Mn<sub>3</sub>Fe<sub>5</sub> in Cmmm, orthorhombic, u: 6.2, double counting: fixed, bands: pbesol, kelvin: 600 by PBEsol+DMFT at 600 K with U = 6.2 eV and a fixed double counting, paramagnetic => E<sub>g</sub> (DMFT, paramagnetic) 0.0 eV, largest long-time local moment (z component, paramagnetic DMFT) 2.88 μB, largest DMFT instantaneous on-site magnetic moment (z component) 3.25 μB
ScTe in P63/mmc by DFT-r2SCAN => lattice parameter along the a axis 4.131 angstrom, unit cell dimension c 13.75 angstrom, mass density 5.640 g/cm³, mean nearest-neighbour (NN) spacing 2.919 angstrom, shortest Te–X distance (X in the first shell) 2.898 angstrom, distance from Te to its farthest first-shell neighbor 2.983 angstrom [expt.: a = 4.097, c = 13.602 Å (293 K, diffraction); ScTe (hexagonal, P63/mmc): density = 5.65 g/cm³ (298 K)]
(100) L21 Co<sub>2</sub>TiAl surface, half a plane of Co termination above TiAl by DFT-r2SCAN => isotropic surface stress f (tensile positive) 2.9 N/m
Zn<sub>5</sub>S<sub>2</sub>Se<sub>3</sub> in Imm2, orthorhombic by PBEsol+D3 => calculated VBM–CBM gap 1.7 eV [expt.: ZnS0.4Se0.6 (alloy, F-43m): band gap = 2.83 eV (film, optical transmittance)]
Pm-3m ScRh<sub>3</sub>(100) deposited on P2<sub>1</sub>/c NdS<sub>2</sub>(100) by r2SCAN+rVV10 => minimum distance across the interface d<sub>min</sub> 2.38 angstrom, interfacial dipole energy 0.192 eV
Sc<sub>2</sub>PS in R-3m, rhombohedral by DFT-r2SCAN => bulk modulus B 102 GPa
Pt10ZnHgAl4 in Immm by MS1 (remark: doubtful: it includes the strain energy of another functional's geometry) => ΔE<sub>f</sub> -0.8 eV per atom
Mo<sub>6</sub>RhAg in Pm-3, cubic by PET-OMat-S (machine-learned potential) => volume per atom 16 A^3/atom